Calculated properties

| Crystal | Symmetry | experiment | Functional | Incompressibility [GPa] |
|---|---|---|---|---|
| Ti2WAl | P4/mmm | - | DFT-PBEsol | 154 |
| NbWSbP | Imm2 | - | PET-OMat-S (machine-learned potential) | 160 |
| CrN2 | P63/mmc | bulk modulus = 286 GPa (in situ high-pressure X-ray diffraction) | DFT-r2SCAN | 343 |
| rhombohedral Cs₂SeN₂ | R3̄m, no. 166 | - | PET-MAD-S 1.6+D3(BJ) (machine-learned potential) | 15 |
| PtPbBiO6 | P312 | - | BLYP | 68 |
| tetragonal La₂Ru₃RhSi₄ | P4̄m2, no. 115 | - | DFT-r2SCAN | 127 |
| tetragonal V₆MnFe | I4/mmm, no. 139 | - | DFT-r2SCAN | 123 |
| cubic RhSi₂ | Fm3̄m, no. 225 | - | PET-OMAD-S (machine-learned potential) | 165 |